DFT-PBEsol run on Cl₅Cs₂Tl₃ (#12), (010) surface plane, 6.8 Å thick film finished: surface ionization energy = 4.72 eV
r²SCAN+rVV10 run on SeTeZn₂ (#115), (001) surface plane, top layer half a plane of Zn, then Te, from the bulk band edges finished: surface ionization energy = 5.21 eV
rVV10 run on SnCl2 (C2/m), sheet, 2 layers (remark: doubtful: the cells may differ in a second way, such as a distortion that only some of them made, so their differences needn't come from the stated change) finished: surface ionization energy = 6.68 eV [observed: SnCl2 (Pnma): surface ionisation energy 6.6 eV (film, UPS)]
DFT-HSE06 run on OS₂Tm₂ (#14), (001) surface plane, top layer S, then S and O, from the bulk band edges (remark: 4f levels left out) finished: surface ionization energy = 6.86 eV
DFT-HSE06 run on AgCl₃Rb₂ (#62), (001) surface plane, top layer Ag, then Cl, from the bulk band edges finished: surface ionization energy = 7.10 eV
DFT-r2SCAN run on SrMgSi (Pnma), (100) surface, ending in Sr over Mg, from the bulk band edges finished: surface ionization energy = 1.81 eV
DFT-r2SCAN run on Al₂Cu₂Se₃Te (#5), (001) surface plane, top layer Cu, then Te, from the bulk band edges finished: surface ionization energy = 5.03 eV
DFT-r2SCAN run on CdCu₂S₂SiTe₂ (#5), (110) surface plane, top layer half a plane of Te, then Cd, from the bulk band edges finished: surface ionization energy = 4.95 eV
DFT-HSE06 run on RbSbBrF3 (P-1), (001) surface, ending in F over Rb, from the bulk band edges finished: surface ionization energy = 6.69 eV
vdW-DF2 run on Ag₃F₇Mn, (010) thin film, roughly 11 angstroms thick, using the ordered phase's crystallographic axes finished: ionization potential = 6.37 eV
PBEsol+D3 run on Ga₃NP₂ (#119), (100) surface plane, 7.3 Å thick film finished: surface ionization energy = 4.90 eV
DFT-HSE06 run on Cu2CdSnSeS3 (Cm), (20-1) surface, ending in Cu2SeS over CdSnS2, from the bulk band edges finished: surface ionization energy = 6.19 eV
DFT-r2SCAN run on CdMg₅S₆ (#12), (111) surface plane, top layer Mg₂S₂, then MgCdS₂, from the bulk band edges finished: surface ionization energy = 5.47 eV
DFT-HSE06 run on P₄RuSi₄ (#1), (101) surface plane, top layer half a plane of P, then P and Si, from the bulk band edges finished: surface ionization energy = 6.22 eV
r²SCAN+rVV10 run on VO(PO4) (P4/n), (001) surface, ending in O over 4 O, from the bulk band edges finished: surface ionization energy = 7.95 eV
DFT-HSE06 run on BaF₄MoO (#57), (001) surface plane, top layer half a plane of O, then F, from the bulk band edges finished: surface ionization energy = 5.84 eV
DFT-r2SCAN run on melilite-type Ba₂Ge₂O₇Zn, (110) surface plane, top layer Ba, then 2 O, from the bulk band edges finished: surface ionization energy = 4.95 eV
DFT-r2SCAN run on Ge2Sb2S5 (P-3m1), (0001) surface finished: surface ionization energy = 6.07 eV
r²SCAN+rVV10 run on Ga₂KTe₃Tl (#10), (131) surface plane finished: surface ionization energy = 4.36 eV
DFT-r2SCAN run on Cl₃H₆O₆Rb₃Te (#167), (022̄1) surface plane, top layer Rb (out of RbHO₂), then H, O, HCl, RbCl, Cl (out of HCl) and RbHO₂, from the bulk band edges finished: surface ionization energy = 6.95 eV
DFT-HSE06 run on Ca₆NbO₈ (#225), (100) surface plane, top layer Ca₂NbO₄, then O, from the bulk band edges finished: surface ionization energy = 2.95 eV
DFT-HSE06 run on Ag5SiO4 (Pnnm), (100) surface, ending in 2 Ag over Ag2O, from the bulk band edges finished: surface ionization energy = 5.95 eV
r²SCAN+U run on ZnNiP4O12 (C2/c), (11-1) surface, ending in O (out of PO) over P, O, O (out of ZnO), half a plane of O and 2 O, from the bulk band edges finished: surface ionization energy = 9.66 eV
r²SCAN+rVV10 run on dipotassium trisulfide (K₂S₃) (#36), (010) surface plane, top layer S, then 2 S, from the bulk band edges finished: surface ionization energy = 4.84 eV
r²SCAN+rVV10 run on KLa₃SnTe₃ (#11), (001) surface plane finished: surface ionization energy = 1.53 eV
r²SCAN+rVV10 run on As₄In₂SnZn (#121), (102) surface plane finished: surface ionization energy = 5.06 eV
r²SCAN+rVV10 run on Se₅SnSr₄ (#79), (100) surface plane, top layer SrSe, then SrSe, SrSe and SrSe, from the bulk band edges finished: surface ionization energy = 4.04 eV
DFT-r2SCAN run on AgAlSeS (Cc), (110) surface, ending in Ag over Se, from the bulk band edges finished: surface ionization energy = 5.94 eV
DFT-r2SCAN run on GeMg₂P₄Sn (#82), (101) surface plane, top layer half a plane of P, then Mg, from the bulk band edges finished: surface ionization energy = 5.60 eV
DFT-HSE06 run on AgBiFe₂O₈ (#1), (111) surface plane, top layer O, then O and FeO, from the bulk band edges finished: surface ionization energy = 6.66 eV
DFT-r2SCAN run on Ba₃N₈O₆P₆ (#147), (0001) surface plane, top layer half a plane of Ba, then Ba and 3 O, from the bulk band edges finished: surface ionization energy = 3.22 eV
HISS run on Ba₂BiNbO₆ (#12), (010) surface plane, 9.0 Å thick film finished: surface ionization energy = 5.11 eV